Formula  Space group  Case  Functional  Remark  Result  expt.
cubic gallium arsenide  -  pair made of a Si dopant on an As site and a C dopant on an As site (Si_{As}–C_{As})  HSE06  shallow levels aren't counted  only stable charge -2 e  -
hexagonal GST-147  -  neutral Te monovacancy (V_{Te}), Te-rich  r2SCAN+rVV10  -  defect formation energy 1.51 eV  -
calcium platinum antimonide Ca6PtSb2  P-62m, hexagonal  -  r2SCAN+rVV10  -  log moment slope with log volume 0.63; hydrostatic bulk modulus 43.6 GPa  -
ordered CdSe0.25S0.75  R3m, rhombohedral  In dopant on a Cd site (In_{Cd}), site 3a at 0 0 0, in the growth that favours it most  r2SCAN+rVV10 with HSE06 band edges  -  formation energy with Fermi level in mid gap -0.52 eV  -
chromium disilicide  Fddd, orthorhombic  +3% biaxial strain in the (001) plane  PET-OMat-S (machine-learned potential)  without LO-TO splitting  top optical phonon 493 cm-1  unstrained CrSi2 (P6422): highest zone-centre phonon 456 cm⁻¹ (single crystal, 295 K, circularly polarised Raman)
Ag0.5K0.5TaO3/Ca0.5Pb0.5Sn0.25Ti0.75O3 heterostructure grown on KTaO3(001)  -  -  a dielectric-dependent hybrid with spin–orbit coupling  -  hole barrier from the first layer into the second -0.960 eV; calculated first layer's gap 3.576 eV; calculated second layer's gap 2.492 eV  -
ZnC2O4·4H2O  P3121, trigonal  -  r2SCAN+rVV10  -  volume 9.3 Å³/atom  volume 10.13 Å³/atom (173 K, diffraction)
tetragonal Ruddlesden-Popper Sr3Hf2O7  I4/mmm, tetragonal  n-type conduction  r2SCAN with spin–orbit coupling  -  Seebeck coefficient at 900 K (doping 1e+18 per cm³) -595 μV/K; Seebeck coefficient at 900 K (doping 1e+19 per cm³) -398 μV/K; Seebeck coefficient at 900 K (doping 1e+20 per cm³) -206 μV/K; Seebeck coefficient at 900 K (doping 1e+21 per cm³) -81 μV/K  -